- Sr2CaO3 (P-3m1), interstitial H: r2SCAN with HSE06 band edges transition level above valence band (+1/-1) 3.47 eV, transition level below conduction band (+1/-1) 1.40 eV
- hexagonal Hf-Rh-Pd-Al compound Hf3RhPd2Al3 (#189): r2SCAN meta-GGA volume 17.2 Å³/atom
- HfVSe4 (P-3m1), 1 + 1 superlattice: sX-LDA largest spin moment on one atom 1.895 μB
- triclinic C16H22N2O4S (#1), under 2 GPa pressure: rVV10 volume 8.3 Å³/atom [experiment: C16H22N2O4S (P1) at ambient pressure: volume 9.77 Å³/atom (173 K, diffraction)]
- monoclinic cesium thallium antimonide Cs2Tl2Sb (#15): r2SCAN+rVV10 states at Fermi level with spin-orbit coupling 0.17 per eV per atom
- monoclinic C6H3N5 (#14): r2SCAN + spin-orbit coupling valence spin splitting 0.00 meV, valence spin splitting coefficient α 0.00 eV Å, conduction spin splitting 0.00 meV, conduction spin splitting coefficient α 0.00 eV Å
- MgCl2/PtO2 heterobilayer: HSE06 with r2SCAN's spin-orbit shift theoretical lower sheet's gap 3.43 eV, theoretical upper sheet's gap 7.44 eV
- monoclinic silver gallium chromium oxide Ag2GaCrO4 (#10): r2SCAN+U density 6.95 g/cm³, energy above competing phases 1 meV/atom
- Lu2InSn3O6 (C2/m): DFT (PBEsol) lowest optical phonon at the zone centre (negative if imaginary) 47.19 cm⁻¹
- orthorhombic cadmium aluminum fluoride CdAlF5 (#71): HSE12 theoretical smallest direct gap 7.771 eV
- tetragonal thallium copper selenide TlCu2Se2 (#139): r2SCAN meta-GGA formation energy -0.32 eV/atom [experiment: formation enthalpy -118.6 kJ/mol (298 K, EMF of cells with a Cu+ solid electrolyte)]
- orthorhombic Zr-Cu-Al compound Zr2CuAl5 (#55): r2SCAN meta-GGA plasma frequency 4.82 eV, rms Fermi velocity 7.80 ×10⁵ m/s, resistivity times mean free path 17.2 ×10⁻¹⁶ Ω m², lowest plasma frequency 4.78 eV, highest plasma frequency 4.86 eV, resistivity times mean free path along best axis 15.9 ×10⁻¹⁶ Ω m²
- monoclinic AtClGa (#12): r2SCAN+rVV10 field gradient Vzz (Cl) 17.2 ×10²¹ V/m², field gradient's asymmetry (Cl) 0.01, quadrupole coupling size (Cl) 34.0 MHz, highest NQR line (Cl) 17.0 MHz
- dittmarite-type H2KMnO5P(100) surface, slab thickness = 11.3 Å: DFT (PBEsol) (remark: not the ground state) surface electron affinity 2.34 eV
- tetragonal ordered AlAs0.5P0.5 (#115), aluminum vacancy defect (Vac_Al): r2SCAN with HSE06 band edges (remark: further charges may be stable) zero phonon line (electron capture at charge 0) 1.02 eV, relaxation energy (electron capture at charge 0) 0.25 eV, mean phonon energy (electron capture at charge 0) 27 meV, lower bound on the Huang Rhys factor (electron capture at charge 0) 9.2, classical barrier to nonradiative capture (electron capture at charge 0) 0.58 eV, emission peak if radiative (electron capture at charge 0) 0.76 eV
- tetragonal AsAuCu2Se4 (#121): r2SCAN + spin-orbit coupling (remark: The undoped crystal's own electrons and holes change the coefficient by 10 μV/K or more up to 10²¹ per cm³ at 300 K, up to 10²¹ at 600 K and up to 10²¹ at 900 K, and the second set's often at heavier doping and lower temperature too. Those values hang on the overlap, and on giving electrons and holes the same relaxation time. r2SCAN can close a real gap) undoped conductivity over relaxation time (300 K) 35 ×10¹⁸ per Ω m s, undoped conductivity over relaxation time (600 K) 38 ×10¹⁸ per Ω m s, undoped conductivity over relaxation time (900 K) 44 ×10¹⁸ per Ω m s
- tetragonal silver manganese indium sulfide AgMn2InS4 (#121), evaluated at temperature T = 300 K: r2SCAN meta-GGA frequency below which heat is carried in 100 nm grains (50%) 46 cm-1, frequency below which heat is carried in 100 nm grains (90%) 126 cm-1
- Ba3GeI2 (Fddd): r2SCAN+rVV10 hole mass (along c) 5.2 m_e, hole mass (along b) 7.0 m_e, hole mass (along a) 9.7 m_e
- wurtzite-derived CdGeN2: r2SCAN + spin-orbit coupling undoped Seebeck coefficient (a, 900 K) -667 μV/K, undoped Seebeck coefficient (b, 900 K) -713 μV/K, undoped Seebeck coefficient (c, 900 K) -591 μV/K
- tetragonal Zr-Ni-Rh compound ZrNi2Rh (#123): r2SCAN meta-GGA largest atomic moment 0.35 μB, magnetisation 0.13 T, size of the spin polarisation at Fermi level 68 %, lead of parallel spins over the best other order 13 meV per magnetic atom
- KEuHgBi (F-43m): r2SCAN+rVV10 magnetic moment 1.75 μB/atom
- orthorhombic sodium cadmium zinc fluoride NaCd2ZnF8 (#65): r2SCAN meta-GGA volume 13.9 Å³/atom
- monoclinic ordered SnTe0.5Se1.5 (#6): r2SCAN+rVV10 volume 28.0 Å³/atom
- tetragonal Sr-Sc-Au compound SrScAu (#129): r2SCAN meta-GGA nearest neighbours (Sc–Au) 2.80 Å, nearest neighbours (Sr–Au) 3.38 Å